DFT results

Q: What does r2SCAN+U+rVV10 give for NaFe2I2Br6 in No. 2?
A: The shortest Fe–Br bond length is 2.33 Å, the shortest Fe–I bond length is 2.62 Å and the shortest Na–Br bond length is 2.90 Å.

Q: What does HSE06 with r2SCAN's spin-orbit shift give for a Mo0.25W0.75S2/ZrSeS van der Waals heterostructure?
A: The computed bandgap of the bottom layer is 1.376 eV and the computed bandgap of the top layer is 2.048 eV.

Task: estimate the r2SCAN result for Zr2ZnAl in No. 65.
Answer: 450 nm reflectance 46 %, 550 nm reflectance 49 %, 633 nm reflectance 51 % and 650 nm reflectance 51 %

Q: What does r2SCAN give for La2ZrPd9 in P4/mmm?
A: The ħω_ph at 50% of cumulative ρ(77 K) is 12 meV.

Q: What does r2SCAN+U+rVV10 shifted to the HSE06 gap give for Cd3MnCl8 in No. 166?
A: The n(E ⊥ c) at 589 nm is 1.89 and the index of refraction for c-polarized light (589 nm) is 1.84.

Q: What does r2SCAN give for Hf3TaC4 in No. 166?
A: The L* value is 68, the redness (a*) is -3, the b* is 0.00 and the C* is 3.

Q: What does r2SCAN+rVV10 give for CsGaUS4 in No. 11?
A: The abs(m_spin) on U (SOC) is 1.83 μB.

Q: What does r2SCAN give for LaPd2 in No. 191?
A: The mean atomic volume is 22.6 Å³/atom.

Q: What does r2SCAN+rVV10 give for NpO2(NO3)2·3H2O in No. 2?
A: The energy above the convex hull is 0.0 meV atom⁻¹, the cohesive energy is 4.20 eV atom⁻¹, the volumetric mass density is 3.60 g/cm3 and the formation energy with SOC is -1.209 eV atom⁻¹.

Task: estimate the r2SCAN result for Pd2P in Pnma.
Answer: E_form -0.44 eV atom⁻¹

Task: estimate the r2SCAN+rVV10 result for C20H14O2 in No. 2.
Answer: energy above the convex hull 198 meV atom⁻¹, cohesive energy 5.42 eV atom⁻¹ and volumetric mass density 1.43 g/cm3

Task: estimate the r2SCAN result for In2O3-ZnO-Ga2O3-Al2O3 glass (21.9 mol% In2O3, 20.3 mol% Ga2O3 and 14.1 mol% Al2O3, balance ZnO) (remark: a learned potential made the glass).
Answer: ε(0) 12.444

Q: What does HSE06 give for Cu7V6O19 in No. 2?
A: The largest absolute integrated magnetization in any Cu atomic sphere is 0.73 μB.

Q: What does r2SCAN give for CaLa4Sn15 in P4/mmm?
A: The unscreened free-electron (Drude) plasma energy is 6.17 eV, the position of the lowest plasmon resonance is 13.41 eV, the Q_LSP (−ε′/ε″) at 633 nm is 0.88, the percentage of solar radiation absorbed by an opaque slab is 24 %, the visible light transmission (VLT) through a 10 nm film is 20 % and the hyperbolic spectral bandwidth Δ(ħω) is 0.00 eV.

Task: estimate the r2SCAN result for Ti2NbCu in P4/mmm.
Answer: interband contribution to ε2 at 0.5 eV 107, interband contribution to ε2 at 0.75 eV 62, interband contribution to ε2 at 1 eV 48, interband contribution to ε2 at 1.25 eV 29, interband contribution to ε2 at 1.5 eV 27 and interband contribution to ε2 at 2 eV 24

Task: estimate the r2SCAN+rVV10 result for orthorhombic PbO(100) on a trigonal SrMg2Sb2(0001) substrate.
Answer: work of separation W_sep 0.335 J m-2, minimum atom–atom distance between film and substrate 3.10 Å and interfacial dipole -0.317 eV

Task: estimate the r2SCAN+U+rVV10 result for MnAl2O4 spinel in No. 227.
Answer: B0 202 GPa
In experiments on it, the bulk modulus is 200 GPa (single crystal, Brillouin scattering).

Task: estimate the r2SCAN+rVV10 result for Pnma Sr2Si(100) on R-3c Al2O3(01-12).
Answer: work of separation W_sep 0.990 J m-2, minimum atom–atom distance between film and substrate 2.36 Å and interfacial dipole -1.25 eV

Q: What does r2SCAN give for Pt2CuAg in No. 160?
A: The hyperbolic spectral bandwidth Δ(ħω) is 0.00 eV and the absorptive part ε2 of the interband dielectric function averaged from 800 to 2500 nm is 32.

Task: estimate the r2SCAN result for Co2HfGe in No. 225.
Answer: Co 3d orbital occupancy per atom 7.9, EF-referenced center of mass of the occupied Co 3d partial DOS -2.17 eV, Hf 5d orbital occupancy per atom 3.3, EF-referenced center of mass of the occupied Hf 5d partial DOS -3.16 eV, Ge 4s orbital occupancy per atom 1.3 and EF-referenced center of mass of the occupied Ge 4s partial DOS -10.03 eV

Task: estimate the PBEsol result for Mo2CrMn3 in R-3m (+0.5% biaxial strain in the (0001) plane).
Answer: lowest ω_opt(Γ) (< 0 if imaginary) 138.2 1/cm

Task: estimate the r2SCAN result for Mn5Ga3 in No. 193.
Answer: G 63 GPa and Young's modulus E 153 GPa

Task: estimate the r2SCAN result for olivine-type Mg2SnS4 (at 300 K).
Answer: κ_lat (a axis) 1.9 W/m-K, κ_lat (b axis) 2.8 W/m-K and LTC along the c-axis 3.5 W/m-K

Task: estimate the r2SCAN+rVV10 shifted to the HSE06 gap result for CrUS4 in No. 10.
Answer: refractive index approximately perpendicular to (001) at a wavelength of 589 nm 2.61, RI at 589 nm (along b) 3.26 and RI at 589 nm (vibration direction 3° from a) 3.30

Q: What does r2SCAN+U give for GeVO(PO4) in No. 2?
A: The E_form is -2.25 eV atom⁻¹.

Task: estimate the r2SCAN result for Ti3Cu4Ge2 in No. 189.
Answer: B0 152 GPa

Task: estimate the r2SCAN result for YPt3Al5 in No. 62.
Answer: ωp 4.01 eV, root mean square (RMS) electron velocity on the Fermi surface 5.82 ×10⁵ m/s, electrical resistivity times electron MFP 18.7 ×10⁻¹⁶ Ω m², minimum plasma frequency 2.71 eV, Drude plasma energy (maximum over directions) 5.64 eV and product of resistivity and electron mean free path along the most favourable axis 10.1 ×10⁻¹⁶ Ω m²

Q: What does HSE06+D3 give for C7H8O2Te in No. 2?
A: The volumetric mass density is 2.109 g/cm3, the average nearest-neighbor distance is 1.201 Å, the length of lattice vector a is 7.899 Å, the cell parameter along the b axis is 8.032 Å, the cell length c is 8.068 Å and the average distance from the Te site to its 2 nearest neighbors is 2.047 Å.

Task: estimate the r2SCAN result for weberite Na2CuGaF7.
Answer: E_form -2.68 eV atom⁻¹

Task: estimate the r2SCAN with HSE06 band edges result for As on Si's site in La2SiO5 in P21/c.
Answer: (+1/-1) level relative to the valence band maximum 3.47 eV, (+1/-1) level's depth below the conduction band minimum 2.77 eV, (-1/-3) level relative to the valence band maximum 4.81 eV and (-1/-3) level's depth below the conduction band minimum 1.42 eV

Q: What does r2SCAN+rVV10 give for Rb4Ce3US8 in No. 166?
A: The energy above the convex hull is 0.0 meV atom⁻¹, the cohesive energy is 4.97 eV atom⁻¹, the volumetric mass density is 4.43 g/cm3 and the formation energy with SOC is -2.025 eV atom⁻¹.

Task: estimate the HSE06 result for the (110) surface of Cu2MgGeSe4 in I-42m (ending in MgGeSe2 over Se, from the bulk band edges).
Answer: surface electron affinity (EA) 4.43 eV